Calculated properties

formula, symmetry, system, expt., theory, remark, result
ZrCs₂As₂, "Ibam, orthorhombic", -, -, r²SCAN+rVV10 shifted to the HSE06 gap, -, "calculated absorption onset energy minus bandgap 0.01 eV; E_onset (direct absorption, α = 10/μm) 1.59 eV; optical absorption coefficient for vertical transitions at a wavelength of 589 nm 13 per μm; ideal solar cell efficiency for a 0.5 μm thick absorber with direct absorption only 32.9 %"
Ag₂Eu₃, "P4/mbm, tetragonal", -, -, DFT-r2SCAN, -, logarithmic volume derivative of the magnetic moment -0.01; bulk modulus (K) 30.9 GPa
Al5N2P3, R3m, -0.8% uniaxial strain along [11-20], -, DFT-HSE06, -, calculated band gap 0.51 eV
LiGe₃P₃, "Pmc2₁, orthorhombic", -, -, DFT-HSE06, -, calculated band gap 1.48 eV
Y₆SeO₁₂, "R-3, rhombohedral", "C replacing O, Wyckoff site 18f, x = 0.03, y = 0.23, z = 0.4", -, DD-RSH-CAM, -, (2+/4+) thermodynamic transition level above the valence band edge 2.80 eV; (2+/4+) thermodynamic transition level below the conduction band edge 2.62 eV; (0/2+) thermodynamic transition level above the valence band edge 3.18 eV; (0/2+) thermodynamic transition level below the conduction band edge 2.25 eV
Ta₃LuO₉, "P2₁/m, monoclinic", -, -, DFT-r2SCAN, -, E_form -3.29 eV per atom
InGa3N4, P3m1, "Si on Ga's site, site 1b at 1/3 2/3 0.74, in equilibrium with the phases into which the crystal would decompose", -, r²SCAN with HSE06 band edges, -, formation energy for EF in the middle of the band gap -0.33 eV
PuCuPbS₃, "P2₁/m, monoclinic", -, -, DFT-r2SCAN, -, magnetization 0.43 T
Mg7Si4O14(OH)2, C2, -, -, r²SCAN+rVV10, "in the model cell's axes, which needn't be the real crystal's", single-crystal elastic constant C11 274 GPa; single-crystal elastic constant C12 70.4 GPa; single-crystal elastic constant C13 92.8 GPa; single-crystal elastic constant C33 297 GPa; single-crystal elastic constant C44 95.5 GPa; single-crystal elastic constant C66 89.8 GPa
Bi₄Sn₃, "P-43m, cubic", -, -, r²SCAN+rVV10, -, mean atoms-in-molecules (AIM) charge on Sn 0.14 e; mean atoms-in-molecules (AIM) charge on Bi -0.11 e
SrMnN2, Cmce, -, -, DFT-r2SCAN, -, mass per unit volume 4.95 g cm⁻³
MnCuS₂, "Pnma, orthorhombic", -, -, DFT-r2SCAN, -, maximum on-site magnetic moment 3.62 μB; magnetization 0.00 T; absolute spin polarisation at the Fermi level 0.00 %; min(E_non-FM) − EFM -39 meV per magnetic atom
C₁₁H₁₁ClFeSi, "Cc, monoclinic", -, -, r²SCAN + SOC, -, SOC-induced valence-band spin splitting 19 meV; spin-orbit-induced spin splitting in the conduction band 13 meV; conduction-band spin-splitting constant α 0.07 eV Å
perovskite VMnO₃, "Pnma, orthorhombic", -, -, DFT-r2SCAN, -, E_form -2.35 eV per atom
Sn2GeSe6, -, "sheet, +0.5% biaxial strain in its plane", -, DFT-r2SCAN, -, ⟨dNN⟩ 2.640 Å; out-of-plane distance between the outermost atoms 3.184 Å; minimum distance from Sn to its nearest neighbors 2.697 Å; distance from tin to the furthest atom in its first coordination sphere 2.733 Å
BiMg₂SbO₆, "R-3, rhombohedral", -, -, DFT-PBEsol, -, "lowest zone-center optical phonon frequency (negative if imaginary) 100.1 cm^-1; relative permittivity εr (electronic contribution, averaged over directions) 4.722; orientationally averaged refractive index in the long-wavelength limit 2.173; ne − no -0.061"
HfCu₄Te₄, "I-42m, tetragonal", -, -, r²SCAN+rVV10, -, atomic volume 24.2 Å3/atom
NiMg₃La, "P2₁/m, monoclinic", -, -, DFT-r2SCAN, -, mass per unit volume 3.96 g cm⁻³; energy above the convex hull of competing phases 34 meV atom⁻¹; cohesive energy 2.89 eV per atom; electronic density of states at the Fermi level N(EF) 0.49 per eV per atom
Sn₄In₄Ag, "I-42m, tetragonal", -, -, DFT-r2SCAN, -, second-order elastic constant C11 60.0 GPa; second-order elastic constant C12 52.7 GPa; second-order elastic constant C13 38.1 GPa; second-order elastic constant C33 76.0 GPa; second-order elastic constant C44 7.6 GPa; second-order elastic constant C66 12.3 GPa
orthorhombic AgCuS(100) on monoclinic LaNbO₄(22-1), -, -, -, r²SCAN+rVV10, -, work of interfacial separation 0.80 J m⁻²; shortest distance across the interface 1.94 Å; interface dipole Δ 0.20 eV
Co₈₄Ta₁₀W₆ amorphous alloy, -, -, -, DFT-r2SCAN, a learned potential made the glass; some cells are partly ordered, "constant-volume specific heat (harmonic approximation, 100 K) 0.185 J/g·K; constant-volume specific heat (harmonic approximation, 150 K) 0.242 J/g·K; constant-volume specific heat (harmonic approximation, 200 K) 0.271 J/g·K; constant-volume specific heat (harmonic approximation, 250 K) 0.286 J/g·K; constant-volume specific heat (harmonic approximation, 300 K) 0.295 J/g·K; constant-volume specific heat (harmonic approximation, 400 K) 0.304 J/g·K"
TiK₅Cl₈, "Cmmm, orthorhombic", -, -, r²SCAN+U+rVV10, -, Ti-site Vzz 8.43 ×10²¹ V/m²; quadrupole asymmetry parameter for titanium 0.33; Ti quadrupolar coupling magnitude 50.4 MHz; max. NQR freq. (Ti) 10.7 MHz
Ru₃La₂B₅, "C2, monoclinic", -, -, DFT-r2SCAN, -, second-order elastic constant C11 268 GPa; second-order elastic constant C12 72.0 GPa; second-order elastic constant C13 106 GPa; second-order elastic constant C22 337 GPa; second-order elastic constant C23 109 GPa; second-order elastic constant C33 258 GPa
WTiC₂, "R-3m, rhombohedral", -, -, DFT-r2SCAN, -, electronic DOS at the Fermi energy 0.29 per eV per atom
Ga₂Pd₃Ba, "P6/mmm, hexagonal", "Au replacing Pd, 1 out of 18", -, r²SCAN+SOC, doubtful: it includes the strain energy of another functional's geometry, substitution energy E_sub 0.65 eV
Pt₄PdV₃, "Pmmm, orthorhombic", -, -, DFT-r2SCAN, -, atomic volume 14.5 Å3/atom
ZrVRu, Imma, -, -, DFT-r2SCAN, -, imaginary part of the interband dielectric function at 3 eV 21; imaginary part of the interband dielectric function at 5 eV 12
In2Ga2P3As, R3m, -, -, LAK, doubtful: it includes the strain energy of another functional's geometry, E_form -0.45 eV per atom
Sn₃Gd₈O₈, "C2/m, monoclinic", -, -, DFT-r2SCAN, -, shortest Gd–O bond length 2.20 Å; shortest Gd–Sn bond length 3.31 Å
C₁₁H₄O₃S₂, "P2₁, monoclinic", -, "volume = 12.20 Å³/atom (173 K, diffraction)", r²SCAN+rVV10, -, atomic volume 11.6 Å3/atom
Bi₂AlIn, "P3, trigonal", -, -, r²SCAN+rVV10, -, atomic volume 32.0 Å3/atom
Na2CO3, C2/m, -, -, DFT-r2SCAN, -, 2p-projected electron count per C site in the occupied bands 1.4; centre of gravity of the occupied C 2p states with respect to the top of the valence band -6.08 eV; 2p-projected electron count per O site in the occupied bands 4.9; centre of gravity of the occupied O 2p states with respect to the top of the valence band -3.15 eV